Task: estimate the r²SCAN result for AgPdSe3 [C2/m, monoclinic].
Answer: Vzz at the Ag nucleus 5.83 ×10²¹ V/m² and (Vxx − Vyy)/Vzz at the Ag site 0.07

Task: estimate the r²SCAN result for Ni21Ga2B6 [Fm-3m, cubic].
Answer: highest magnetic moment on any atom 0.69 μ_B, magnetisation μ0M 0.08 T, absolute DOS spin polarization at EF 33 % and energy change from FM to the most stable non-FM ordering 18 meV per magnetic atom

Q: What does r²SCAN give for Ti5C3O2 [C2/m]?
A: The ρ is 5.10 g/cc, the signed distance to the hull of all other phases (positive above) is -2 meV atom⁻¹, the cohesive energy (E_coh) is 6.98 eV/atom and the N(EF) is 0.34 per eV per atom.

Task: estimate the r2SCAN+U result for stibivanite (VSb2O5) [C2/c, monoclinic].
Answer: V/N 15.1 Å³ per atom
Measurements on VSb2O5 (C2/c) find a volume of 14.76 Å³/atom (diffraction).

Task: estimate the r²SCAN result for Sc3Zr4Ti [Pmm2, orthorhombic].
Answer: DOS at EF 1.08 per eV per atom

Task: estimate the r2SCAN with HSE06 band edges result for Al(Ge) in Hf3GeO8 [I-42m, tetragonal].
Answer: zero-phonon line for electron capture in charge state 0 5.49 eV, relaxation energy for electron capture in charge state 0 1.74 eV, avg. phonon energy (e⁻ capture at q = 0) 49 meV, lower limit on the Huang–Rhys factor for electron capture by a center of charge 0 35.3, classical barrier for electron capture by multiphonon emission at a center of charge 0 2.01 eV and luminescence band maximum for radiative capture of an electron by the defect with charge 0 3.75 eV

Q: What does HSE06 give for EuZnSi [P6_3/mmc, hexagonal]?
A: The frequency of the lowest Γ-point optical mode (negative values denote imaginary frequencies) is 74.73 cm⁻¹.

Task: estimate the r2SCAN with HSE06 band edges result for Al on Ga's site in Cu2GaAlSe4 [I-42m] (in the growth that favours it most).
Answer: formation energy in the 0 charge state with the Fermi level at the valence band maximum -0.01 eV